{"compound": "Y3GaSe2", "space_group": "Immm", "system": "at 6 GPa", "method": "optB86b-vdW", "density of states N(E) averaged over approximately E_F ± 0.2 eV [states/eV per atom]": 0.226}
{"compound": "L21 MnFe2Si", "system": "chromium substituting for manganese, sublattice concentration 1/8", "method": "r²SCAN-L", "density of states N(E) averaged over approximately E_F ± 0.4 eV [states/eV per atom]": 0.774, "spin polarization ratio near the Fermi energy [%]": 88.50, "cell spin magnetic moment [μB]": 23, "largest local spin magnetic moment μ_spin [μB]": 2.512}
{"compound": "Li2AcPuO6", "space_group": "R-3", "method": "r²SCAN+U", "formation energy relative to the convex hull [meV/atom]": 33, "theoretical density [g/cm3]": 6.91}
{"compound": "Y3Rh2Cu", "space_group": "P-3m1", "method": "DFT (r2SCAN)", "theoretical density [g/cm3]": 7.33, "energy relative to competing phases [meV/atom]": 16, "E_coh per atom [eV/atom]": 5.19, "density of states at the Fermi energy [per eV per atom]": 0.47}
{"compound": "Ba2As", "space_group": "Fm-3m", "method": "rev-vdW-DF2", "atomic volume [Å3/atom]": 39.4, "experiment": "Ba2As (I4/mmm): volume 38.07 Å³/atom (diffraction)"}
{"compound": "Cs2B6H6", "space_group": "Fm-3m", "method": "DFT (r2SCAN)", "square root of the per-axis mean-square displacement (MSD) of Cs at 298 K [Å]": 0.177, "square root of the per-axis mean-square displacement (MSD) of B at 298 K [Å]": 0.172, "square root of the per-axis mean-square displacement (MSD) of H at 298 K [Å]": 0.239}
{"compound": "Hf4VIn3", "space_group": "P4/mmm", "method": "DFT (r2SCAN)", "bandgap calculated with spin–orbit coupling (SOC) [eV]": 0.00}
{"compound": "SrYAgS3", "space_group": "C2/m", "system": "hole carriers", "method": "r²SCAN+SOC", "Seebeck coefficient at room temperature and a carrier concentration of 1e+18 cm⁻³ [μV K⁻¹]": 513, "Seebeck coefficient at room temperature and a carrier concentration of 1e+19 cm⁻³ [μV K⁻¹]": 316, "Seebeck coefficient at room temperature and a carrier concentration of 1e+20 cm⁻³ [μV K⁻¹]": 128, "Seebeck coefficient at room temperature and a carrier concentration of 1e+21 cm⁻³ [μV K⁻¹]": 10}
{"compound": "HoCr6Ge4C", "space_group": "R-3m", "system": "double counting: fixed, bands: r2scan, kelvin: 600", "method": "r²SCAN+DMFT at 600 K with a fixed double counting", "relative change in resistivity for a tenfold reduction in the assumed scattering rate [%]": 11, "paramagnetic DMFT electronic thermal conductivity at 600 K [W/mK]": 10.5}
{"compound": "Ca2MgZn5", "space_group": "Cmcm", "method": "DFT (r2SCAN)", "formation energy from the elements [eV/atom]": -0.19}
{"compound": "Tl2HgNpBr6", "space_group": "R3", "method": "r²SCAN+U", "formation energy relative to the convex hull [meV/atom]": 125, "theoretical density [g/cm3]": 5.16}
{"compound": "Sc5Cu2", "space_group": "C2/c", "system": "neutral Sc vacancy (next to 4 Cu and 8 Sc), 28-atom cell", "method": "DFT (PBEsol)", "density of states N(E) averaged over approximately E_F ± 0.4 eV [states/eV per atom]": 1.153}
{"compound": "Na2ZnO2", "space_group": "P2_1/c", "method": "DFT (r2SCAN)", "band center of the strongest IR absorption [cm-1]": 272, "I_IR of the strongest band [km/mol]": 273, "summed IR intensity ΣI_IR [km/mol]": 1858, "highest polar LO phonon frequency [cm-1]": 595}
{"compound": "Ba3Ir2Ga", "space_group": "P21/c", "system": "193Ir Mössbauer spectrum", "method": "DFT (r2SCAN)", "average isomer shift relative to Ir metal [mm/s]": 1.84}
{"compound": "BiV2O6", "space_group": "P-1", "method": "r²SCAN+DMFT at 600 K, paramagnetic", "largest equal-time local moment ⟨m_z²⟩^(1/2) from dynamical mean-field theory (DMFT) [μB]": 1.57, "largest long-time local moment (z component, paramagnetic DMFT) [μB]": 0.92}
{"compound": "orthorhombic holmium orthochromite", "method": "r²SCAN+U", "chromium electric field gradient (V_zz) [×10²¹ V/m²]": 0.91, "quadrupole asymmetry parameter for chromium": 0.58, "abs(C_Q) for Cr [MHz]": 3.29, "maximum chromium nuclear quadrupole resonance (NQR) frequency [MHz]": 1.73}
{"compound": "VMo3", "space_group": "P4/mmm", "method": "hybrid DFT (HSE06)", "Debye characteristic temperature from elastic data [K]": 481.9}
{"compound": "EuZnSn", "space_group": "Pnma", "method": "DFT (r2SCAN)", "europium electric field gradient (V_zz) [×10²¹ V/m²]": 2.88, "quadrupole asymmetry parameter for europium": 0.17, "abs(C_Q) for Eu [MHz]": 62.9, "maximum europium nuclear quadrupole resonance (NQR) frequency [MHz]": 18.8, "zinc electric field gradient (V_zz) [×10²¹ V/m²]": 2.87, "quadrupole asymmetry parameter for zinc": 0.17}
{"compound": "Zn2NiSeO6", "space_group": "C2/c", "method": "r²SCAN+U", "remark": "without LO-TO splitting", "highest-frequency Γ mode without LO–TO splitting [cm-1]": 730}
{"compound": "CeHf3O8", "space_group": "P1", "method": "DFT (r2SCAN)", "fixed-lattice el-ph contribution to dE_g/dT at room temperature [meV/K]": -0.41, "constant-volume zero-point band-gap renormalisation [meV]": -783, "electron-phonon renormalization of the band gap at room temperature (fixed lattice) [meV]": -860}
{"compound": "CsCdP", "space_group": "P4/nmm", "method": "r²SCAN+rVV10", "atomic volume [Å3/atom]": 29.0}
{"compound": "ZrTa3C4", "space_group": "Pmmm", "method": "rev-vdW-DF2", "density of states N(E) averaged over approximately E_F ± 0.4 eV [states/eV per atom]": 0.317}
{"compound": "Mg8In", "space_group": "I4/mmm", "method": "DFT (r2SCAN)", "mean Mg Bader volume [Å³]": 18.4, "mean In Bader volume [Å³]": 55.2}
{"compound": "SrRh2Ga2", "space_group": "Fddd", "system": "(111) surface plane, Sr termination above Ga", "method": "DFT (r2SCAN)", "outward relaxation of surface Sr atoms relative to the slab center [Å]": -0.19}